Computed values

According to HSE06, monoclinic NaCuPO4 in P21/c has a calculated band gap of 3.74 eV.
At the PBE level, hexagonal close-packed thulium (remark: 4f moments left out) shows a net magnetization of 0.00 Bohr magnetons per atom. In the lab, it shows a saturation moment per atom of 7.14 μB (low-temperature saturation magnetization).
According to HSE06, the point defect Vac_Al in monoclinic ordered AgAlTe0.5S1.5 in C2 (remark: further charges may be stable) has a (-3/-2) CTL above the VBM of 1.85 eV and a (-3/-2) CTL below the CBM of 0.75 eV.
At the r2SCAN level, orthorhombic intermetallic Ba3Ga8 in Immm shows an incompressibility of 45 GPa.
According to LDA, Zr2WSi2 in P4/mbm has an electronic density of states near the Fermi level (within about 0.2 eV) of 0.350 states/eV per atom.
According to r2SCAN, tetragonal intermetallic HfTi4Bi4(110) in I4/m has a non-dissociative NH3 adsorption energy with the r2SCAN functional of -1.13 eV.
According to PET-OMAD-S (machine-learned potential), Nowotny–Juza LiCdP has a volume per atom of 18.3 Å^3/atom.
At the MACE-MPA-0+D3(BJ) (machine-learned potential) level, orthorhombic BeZn3SeTe3 in Amm2 shows a volume per atom of 25.4 Å^3/atom.